Formula, Symmetry, Case, Functional, Average volume per atom [Å³/atom], experiment
MnN2O2Cl4, C2/m, -, r²SCAN+rVV10, 19.2, -
RbBiF6, R-3, -, hybrid DFT (HSE06), 18.4, volume 16.93 Å³/atom (diffraction)
B3 AlSb, -, +1.5% isotropic strain within the (110) plane, PBE+D3, 30.4, unstrained AlSb (F-43m): volume 28.86 Å³/atom (diffraction)
In2AlPSb2, I-4m2, -, DFT-PBEsol, 29.6, -
BeGeN2, I-42d, -, hybrid DFT (HSE06), 9.1, -
CsCl-type LiAg, Pm-3m, -, DFT-PBEsol, 15.0, volume 15.90 Å³/atom (diffraction)
ZnBeTe2, R3m, -, r²SCAN+rVV10, 25.3, -
half-Heusler TiCoSb, F-43m, P = 4 GPa, DFT-PBEsol, 16.0, -
Tl2AgMoF6, Fm-3m, -, r²SCAN+U, 17.4, -
TaNbO4, Pmmm, -, SevenNet-0 (machine-learned potential), 12.1, -
Ga4Sb3N, P-43m, -, DFT-PBEsol, 23.3, -
CaSiN, P4/nmm, -, DFT (r2SCAN), 14.8, -
TiCoH4, P4/nmm, -, DFT (r2SCAN), 6.3, -
pyrite-type SiP2, Pa-3, -, DFT (r2SCAN), 15.6, volume 15.36 Å³/atom (diffraction)
LiNO3, R-3c, -, DFT-PBE, 10.2, -
PdIF, Pc, -, rev-vdW-DF2, 20.8, -
hexagonal Na3Sb, P63/mmc, +1% biaxial strain in the (0001) plane, rSCAN, 30.0, unstrained Na3Sb (P63/mmc): volume 29.48 Å³/atom (diffraction)
rock-salt SnS, -, -, PET-OMat-S (machine-learned potential), 25.0, volume 24.39 Å³/atom (diffraction)
B1 SrTe, -, -, DFT-PBEsol, 36.2, -
LiBO2, I-42d, -, DFT-PBEsol, 7.2, LiBO2 (P21/c): volume 9.26 Å³/atom (diffraction)
ordered W0.5Mo0.5, Cmmm, -, DFT-PBE, 16.0, -
AgNiF4, C2/m, -, r²SCAN+U, 13.0, -
TiMo2CN2, P-6m2, -, SevenNet-0 (machine-learned potential), 10.3, -
Nb5Ga4, P63/mcm, -, DFT (r2SCAN), 16.6, volume 16.60 Å³/atom (diffraction)